Crystal; Symmetry; System; Functional; Remark; Result; expt.
Y2AuSi; Amm2; -; r²SCAN; -; "energy above the ground-state hull 13 meV per atom; cohesive energy 5.00 eV/atom; density of states at the Fermi level 0.33 per eV per atom; unrenormalized Sommerfeld coefficient γ_0 3.12 mJ/(mol K²); theoretical density 7.15 g cm⁻³; spin-orbit-corrected formation energy per atom -0.938 eV/atom"; -
AlTaO4 (aluminum tantalum oxide); #13; -; r²SCAN; -; "lowest zone-center optical phonon frequency (negative if imaginary) 123.7 cm^-1; coefficient of linear expansion at 300 K averaged over the three principal axes 4.044 ×10⁻⁶ K⁻¹; overall Grueneisen parameter (T = 300 K) 0.967; heat capacity at constant pressure (300 K) 104.28 J/(mol K); standard entropy at 298.15 K 86.76 J/(mol K)"; AlTaO4 (C2/m): heat capacity 97.08 J/(mol K) (polycrystal, 273 K, DSC)
amorphous germanium-antimony-selenium (7 at.% Ge, 31 at.% Sb and 62 at.% Se); -; -; r2SCAN+rVV10; a learned potential made the glass; "vibrational entropy S_vib at 300 K 5.27 k_B per atom; zero-point vibrational energy (ZPVE) 23.3 meV per atom"; -
SrTe2 (strontium telluride); #140; -; r²SCAN; -; "lowest zone-center optical phonon frequency (negative if imaginary) 36.00 cm^-1; heat capacity at constant pressure (300 K) 75.09 J/(mol K); standard entropy at 298.15 K 142.59 J/(mol K)"; -
Ru4CoIr7 intermetallic; #5; -; PBEsol+DMFT; -; electronic specific-heat coefficient γ 33.26 mJ/(mol K²); -
SiP2O7; P21/c; -; r²SCAN; -; "constant-volume heat capacity at 50 K 7 J/(mol K); constant-volume heat capacity at 100 K 36 J/(mol K); constant-volume heat capacity at 200 K 100 J/(mol K); constant-volume heat capacity at 298 K 143 J/(mol K); constant-volume heat capacity at 600 K 206 J/(mol K); constant-volume heat capacity at 1000 K 231 J/(mol K)"; -
La3Ag2Ga intermetallic; #123; -; r²SCAN; -; "energy above the ground-state hull 20 meV per atom; cohesive energy 3.78 eV/atom; density of states at the Fermi level 0.80 per eV per atom; unrenormalized Sommerfeld coefficient γ_0 11.28 mJ/(mol K²); theoretical density 7.08 g cm⁻³"; -
La3Sb2Se; #70; -; r2SCAN+rVV10; -; "energy above the ground-state hull 0.0 meV per atom; cohesive energy 5.28 eV/atom; density of states at the Fermi level 0.34 per eV per atom; unrenormalized Sommerfeld coefficient γ_0 4.74 mJ/(mol K²); theoretical density 6.28 g cm⁻³; spin-orbit-corrected formation energy per atom -1.786 eV/atom"; -
Zr2Ni2GeSb; I-42d; (110) surface, 6.3 Å film; PBEsol+DMFT; -; electronic specific-heat coefficient γ 4.002 mJ/(mol K²); -
LiCa3Ni4H12 (lithium calcium nickel hydride); #229; element: Li; a learned potential, harmonic, at constant volume, on a structure that the potential relaxed and DFT didn't; -; harmonic heat capacity at 298 K by a learned potential 252 J/(mol K); -
chalcopyrite MgGeP2; -; -; PBEsol; -; "coefficient of linear expansion at 300 K averaged over the three principal axes 3.011 ×10⁻⁶ K⁻¹; overall Grueneisen parameter (T = 300 K) 0.374; heat capacity at constant pressure (300 K) 87.32 J/(mol K); standard entropy at 298.15 K 105.44 J/(mol K)"; -
antiperovskite La3InO; Pm-3m; -; r²SCAN; -; "lowest zone-center optical phonon frequency (negative if imaginary) 87.10 cm^-1; coefficient of linear expansion at 300 K averaged over the three principal axes 10.22 ×10⁻⁶ K⁻¹; overall Grueneisen parameter (T = 300 K) 1.412; heat capacity at constant pressure (300 K) 122.30 J/(mol K); standard entropy at 298.15 K 204.60 J/(mol K)"; -
MoMnCo6; P-6m2; -; PBEsol+DMFT; -; electronic specific-heat coefficient γ 76.776 mJ/(mol K²); -
C6H4Cl2MnN2; #14; -; r2SCAN+rVV10; -; "constant-volume heat capacity at 50 K 56 J/(mol K); constant-volume heat capacity at 100 K 104 J/(mol K); constant-volume heat capacity at 200 K 152 J/(mol K); constant-volume heat capacity at 298 K 188 J/(mol K); constant-volume heat capacity at 600 K 262 J/(mol K); constant-volume heat capacity at 1000 K 310 J/(mol K)"; -
TiV2Pd intermetallic; #40; -; r²SCAN; -; "energy above the ground-state hull 53 meV per atom; cohesive energy 4.77 eV/atom; density of states at the Fermi level 0.84 per eV per atom; unrenormalized Sommerfeld coefficient γ_0 7.92 mJ/(mol K²); theoretical density 7.26 g cm⁻³"; -
Ca4Fe9O17 (calcium iron oxide); #5; -; r²SCAN; -; "energy above the ground-state hull 15 meV per atom; cohesive energy 5.39 eV/atom; density of states at the Fermi level 0.18 per eV per atom; unrenormalized Sommerfeld coefficient γ_0 12.6 mJ/(mol K²); theoretical density 4.45 g cm⁻³"; -
W2Ir5Pt intermetallic; #38; -; r²SCAN; -; "energy above the ground-state hull 48 meV per atom; cohesive energy 7.46 eV/atom; density of states at the Fermi level 0.60 per eV per atom; unrenormalized Sommerfeld coefficient γ_0 11.20 mJ/(mol K²); theoretical density 21.71 g cm⁻³; spin-orbit-corrected formation energy per atom -0.298 eV/atom"; -
La10Ga5Cl4; I4/mcm; -; r2SCAN+rVV10; -; "energy above the ground-state hull 0.0 meV per atom; cohesive energy 4.56 eV/atom; density of states at the Fermi level 0.51 per eV per atom; unrenormalized Sommerfeld coefficient γ_0 22.6 mJ/(mol K²); theoretical density 6.06 g cm⁻³"; -
CaAg2Al intermetallic; #166; -; r²SCAN; -; "energy above the ground-state hull 51 meV per atom; cohesive energy 3.10 eV/atom; density of states at the Fermi level 0.39 per eV per atom; unrenormalized Sommerfeld coefficient γ_0 3.68 mJ/(mol K²); theoretical density 5.30 g cm⁻³"; -
Co2Te3; R-3c; -; r²SCAN; -; "energy above the ground-state hull 73 meV per atom; cohesive energy 3.33 eV/atom; density of states at the Fermi level 0.29 per eV per atom; unrenormalized Sommerfeld coefficient γ_0 3.45 mJ/(mol K²); theoretical density 7.93 g cm⁻³; spin-orbit-corrected formation energy per atom -0.072 eV/atom"; -
CaMgSn intermetallic; #62; -; r²SCAN; -; "energy above the ground-state hull 0.0 meV per atom; cohesive energy 3.00 eV/atom; density of states at the Fermi level 0.04 per eV per atom; unrenormalized Sommerfeld coefficient γ_0 0.27 mJ/(mol K²); theoretical density 3.76 g cm⁻³; spin-orbit-corrected formation energy per atom -0.651 eV/atom"; -
LaInSe2 (lanthanum indium selenide); #38; -; PET-OMAD-S (machine-learned potential); -; "lowest zone-center optical phonon frequency (negative if imaginary) 29.96 cm^-1; coefficient of linear expansion at 300 K averaged over the three principal axes 15.39 ×10⁻⁶ K⁻¹; overall Grueneisen parameter (T = 300 K) 1.560; heat capacity at constant pressure (300 K) 99.64 J/(mol K); standard entropy at 298.15 K 180.32 J/(mol K)"; -
Mg3Pd2Sn2 intermetallic; #12; -; r²SCAN; -; "energy above the ground-state hull 59 meV per atom; cohesive energy 3.29 eV/atom; density of states at the Fermi level 0.29 per eV per atom; unrenormalized Sommerfeld coefficient γ_0 4.76 mJ/(mol K²); theoretical density 6.36 g cm⁻³; spin-orbit-corrected formation energy per atom -0.453 eV/atom"; -
Cr3Al; Fm-3m; -; PBEsol+DMFT; -; electronic specific-heat coefficient γ 30.836 mJ/(mol K²); -